Calculated properties

1. Co₅N (I4/m), double counting: fixed, kelvin: 600: PBEsol+DMFT at 600 K with a fixed double counting, paramagnetic DMFT gap in the paramagnetic phase 0.0 eV, DMFT mass renormalization 2.0, DMFT-calculated electronic heat capacity coefficient per f.u. 62.6 mJ/(mol K²), largest screened local moment along one axis from paramagnetic DMFT 0.7 μ_B, maximum root-mean-square z component of the instantaneous local moment in DMFT 1.62 μ_B
2. KYPt₂As₂ (P6₃/mmc): PBEsol calculated density 8.11 g cm⁻³, total DOS at the Fermi energy 0.53 per eV per atom
3. IrO₂F₂ (I4₁md): r²SCAN energy change from FM to the most stable non-FM ordering -95 meV per magnetic atom
4. AlB2-type ScZn₂: r2SCAN+rVV10 calculated density 5.76 g cm⁻³, E_compound − E_competing phases -31 meV/atom, atomisation energy per atom 2.93 eV atom⁻¹, total DOS at the Fermi energy 0.55 per eV per atom
5. cubic Na₂S, under biaxial strain of -1% in the (001) plane: PBEsol B_0 32 GPa; vs measured: unstrained Na2S (antifluorite, Fm-3m): bulk modulus 49.4 GPa (isothermal, literature value used as model input)
6. CrV3O8 (Cm): r2SCAN+U calculated density 4.67 g cm⁻³, E_compound − E_competing phases 22 meV/atom
7. RhCuAl4 (I422): PBEsol (remark: doubtful) density of states within about 0.2 eV of the Fermi energy 0.372 states/eV per atom
8. CuGeSiO₅ (Imm2): r²SCAN calculated density 2.94 g cm⁻³, E_compound − E_competing phases 66 meV/atom, atomisation energy per atom 5.27 eV atom⁻¹
9. NbWRhAl (P4mm): PBEsol (remark: without LO-TO splitting) highest Γ-point phonon frequency 334 cm^-1
10. CrRuO₄ (Cmmm): r2SCAN+U ΔE_f -1.70 eV atom⁻¹
11. Ca₃Fe₂O₅Br₂ (Imm2): r2SCAN+U average volume per atom 16.1 Å3/atom
12. RuIr2Zn (P-6m2): PBE net spin moment 0.00 μB per atom
13. orthorhombic CrVO₄ (Cmcm): r²SCAN shear modulus G 63 GPa, Young modulus 160 GPa
14. GdOF (C2/m): r²SCAN calculated density 5.64 g cm⁻³, E_compound − E_competing phases 186 meV/atom, atomisation energy per atom 6.50 eV atom⁻¹; vs measured: GdOF (phase not stated): density 7.67 g/cm³
15. BiUO4 (R-3m): r2SCAN+rVV10 average volume per atom 13.5 Å3/atom
16. ZB GaAs, under biaxial strain of -4.5% in the (001) plane: MS2 E_strained − E_unstrained 37.65 meV/atom, direction-averaged in-plane stress σ_ip (positive for tension) -7.030 GPa
17. NaNO₂ (P2₁/c): r²SCAN ΔE_f -0.93 eV atom⁻¹; vs measured: NaNO2 (Imm2): formation enthalpy -86.6 kcal/mol (298 K)
18. perovskite KZnF₃ (Pm3̄m): r²SCAN ΔE_f -2.84 eV atom⁻¹
19. MoSe₂ (C2/m): HSE06+D3 calculated density 7.34 g cm⁻³, E_compound − E_competing phases 142 meV/atom; vs measured: MoSe2 (hexagonal, P63/mmc): density 6.9 g/cm³ (298 K)
20. LiMg2Ni3 (R-3m): PBE calculated density 4.72 g cm⁻³, E_compound − E_competing phases 20 meV/atom, atomisation energy per atom 3.30 eV atom⁻¹, total DOS at the Fermi energy 0.61 per eV per atom
21. LiSrSb (P63/mmc), element: Sr: r2SCAN, harmonic r2SCAN frequency of the lowest optical mode at Γ (imaginary modes shown as negative) 80 cm^-1, r2SCAN frequency of the highest-lying Γ phonon before the LO-TO correction 365 cm^-1, DFT (r2SCAN) frequency of the lowest-lying period-doubling lattice mode (imaginary taken as negative) 15 cm^-1, r2SCAN imaginary soft-mode frequency (most negative value, 0 if none) 0 cm^-1, max. phonon freq. (r2SCAN) 383 cm^-1, phonon DOS centroid (r2SCAN) 165 cm^-1
22. cubic BAs, at 3 gigapascals: PBEsol (remark: without LO-TO splitting) highest Γ-point phonon frequency 707 cm^-1; vs measured: BAs (zinc blende, F-43m) at ambient pressure: highest zone-centre phonon 698 cm⁻¹ (single crystal, 294 K, Raman spectroscopy)
23. InGaAl₂N₄ (P3m1): HSEsol calculated direct gap E_g,dir 2.269 eV
24. CdHgZnTe₃ (Imm2): GLLB-SC hole conductivity effective mass (directional harmonic mean) 0.122 m₀